orthorhombic Lu2 Mn6 O9 (space group Cmc21, #36) was studied in r2SCAN+U, where its formation energy equals -2.50 eV/atom.

tetragonal Ni3 O6 U1 (space group I4/mmm, #139) was studied in r2SCAN+U, where its formation energy equals -1.98 eV/atom.

CaRh2Ge2 (space group I4/mmm) was studied in LDA, where its formation energy equals -0.86 eV/atom.

Within r2SCAN, RbCuZnS2 (space group Cm) (no spin) is found to have a formation energy of -0.85 eV/atom.

Within r2SCAN, rhombohedral Al1 F6 Y1 (space group R-3, #148) is found to have a formation energy of -4.14 eV/atom.

Within r2SCAN+D3(BJ)-ATM, hexagonal Ge1 N2 Zn1 (space group P-6m2, #187) is found to have a formation energy of 0.65 eV/atom.

ilmenite CdTiO3 was studied in LAK (remark: doubtful: it includes the strain energy of another functional's geometry), where its formation energy equals -2.64 eV/atom. When it is measured, the formation enthalpy is -1231 kJ/mol (298 K, Barin's thermochemical tables).

Within PBE, tetragonal Au1 Cr1 Pt4 Zn4 (space group P4mm, #99) is found to have a formation energy of -0.43 eV/atom.